Simulation summary

With r2SCAN, we obtain for La2Ni3CuGe4 (P-4m2) a field gradient Vzz (La) of 4.23 ×10²¹ V/m², a field gradient's asymmetry (La) of 0.35, a quadrupole coupling size (La) of 21.1 MHz, a highest NQR line (La) of 4.46 MHz, a field gradient Vzz (Cu) of 0.14 ×10²¹ V/m² and a field gradient's asymmetry (Cu) of 0.00.

Calculations on a (101̄)-oriented alpha-SrSiO₃ surface (C2/c) with r2SCAN yield a surface semilocal electron affinity of 1.88 eV and a surface semilocal ionisation energy of 7.19 eV.

Experimentally, Th2Fe17 (R-3m) has a saturation moment per atom of 1.6 μB (powder, 5 K, SQUID magnetometry up to 5.5 T). Calculations on Th₂Fe₁₇ (R3̄m) with r2SCAN yield a magnetic moment of 2.23 μB per atom.

Calculations on Pd₄SnSb₁₂ (Im3̄) with r²SCAN+rVV10 yield an interband ε2 (0.5 eV) of 123, an interband ε2 (0.75 eV) of 81, an interband ε2 (1 eV) of 37, an interband ε2 (1.25 eV) of 28, an interband ε2 (1.5 eV) of 25 and an interband ε2 (2 eV) of 27.